Computed values

Crystal	Space group	Functional	max. abs. magnetic moment per Co atom (within atomic spheres) [μB]	measured
CoSb2O6	P-31m	HSE	2.70	CoSb2O6 (P42/mnm): ordered moment 3.3 μB (for Co, give or take 0.2, extrapolated to 0 K, by neutron diffraction)